First-principles data

The V_Se defect in CuZn2InSe4 (copper zinc indium selenide) in I-42m was studied in r2SCAN with HSE06 band edges (remark: further charges may be stable), where its charge-state transition level (0/2+) referenced to the VBM equals 0.48 eV and its charge-state transition level (0/2+) under the CBM equals 0.95 eV. A (001)-oriented surface of MoCrO4F in P4/nmm (top layer CrO4F, then 2 Mo, from the bulk band edges) was studied in HSE, where its E_vac − E_VBM equals 8.06 eV. α-platinum dioxide in P-3m1 was studied in r2SCAN+rVV10, where its incompressibility equals 100 GPa. When PtO2 (Pa-3) is measured, the bulk modulus is 314 GPa. Within r2SCAN+rVV10, La2YSnN in P4/mmm is found to have a Sn 5s orbital occupancy per atom of 1.3, a centroid of the occupied Sn 5s PDOS (EF = 0) of -7.47 eV, a Sn 5p orbital occupancy per atom of 2.9, a centroid of the occupied Sn 5p PDOS (EF = 0) of -2.22 eV, a N 2p orbital occupancy per atom of 3.9 and a centroid of the occupied N 2p PDOS (EF = 0) of -3.49 eV. Within HSE, the (110) surface of Al2SbAs in I-42d (ending in Al over SbAs, from the bulk band edges) is found to have a CBM depth below vacuum of 3.62 eV. Within r²SCAN, NiPt3Cu12 intermetallic in P4/mmm is found to have an interband ε2 at 3 eV of 10 and an interband ε2 at 5 eV of 5.2. chromium gallium carbide (Cr2GaC) in R-3m was studied in HSE12, where its calculated energy gap equals 0.00 eV. Experiment gives Cr2GaC (Cr2AlC type, P63/mmc) a band gap of 0 eV (a metal, no gap). Within r²SCAN, ScAlCr2S6 (scandium aluminum chromium sulfide) in R3 is found to have an n-type DOS effective mass of 1.5 m_0, an effective density of states in the conduction band at room temperature of 4.8e+19 cm⁻³, an energy separation to the next conduction band of the same spin of 0.45 eV, an energy distance to the bottom of the conduction band of opposite spin of 0.53 eV, an effective mass (holes) of 1.6 m_0 and a density of states effective mass of holes of 0.99 m_0. Within r²SCAN, LaMnAl4 in Cmcm is found to have an Al 3p orbital occupancy per atom of 2.1 and a centroid of the occupied Al 3p PDOS (EF = 0) of -3.04 eV. DyCdInCl6 (dysprosium cadmium indium chloride) in P-31c was studied in r2SCAN+rVV10, where its Dy 5d orbital occupancy per atom equals 1.6, its Cd 4d orbital occupancy per atom equals 10, its occupied Cd 4d band centre relative to the VBM equals -7.83 eV, its In 5s orbital occupancy per atom equals 2.0, its occupied In 5s band centre relative to the VBM equals -1.71 eV and its In 5p orbital occupancy per atom equals 0.7. Ti3W2 in R-3m was studied in SevenNet-0 (machine-learned potential), where its lowest optical-branch frequency at the BZ center (negative for an imaginary mode) equals 62.57 cm-1. Within r²SCAN, MgPd2Au5 intermetallic in Pbam is found to have a volume-specific absorption cross-section σ_abs/V of a small sphere in H₂O (400–700 nm) of 22 μm²/μm³ and a volume-specific absorption cross-section σ_abs/V of a small sphere in H₂O (700–1350 nm) of 4.0 μm²/μm³. Nb5VCr2 in C2 was studied in r²SCAN, where its electronic DOS in a window of about ±0.4 eV centered on the Fermi energy equals 1.026 states/eV per atom, its GH equals 42.80 GPa, its E_VRH equals 119.4 GPa, its Γ-point frequency of the computational cell's topmost phonon branch equals 264.6 cm-1, its ΔE_mix vs. Immm V3Cr and Immm Nb3Cr equals 22.32 meV atom⁻¹ and its VRH Poisson's ratio equals 0.395. hcp yttrium was studied in vdW-DF-cx, where its C13 equals 22.8 GPa. When it is measured, the C13 is 21 GPa (hcp, single crystal, 300 K). Within r²SCAN, FeCo4Ir in P4/mmm is found to have a magnetic polarization J of 1.92 T and a DOS spin polarization at EF of -61 %. La3TiP5 in P63/mcm was studied in r²SCAN, where its E_f equals -1.44 eV/atom.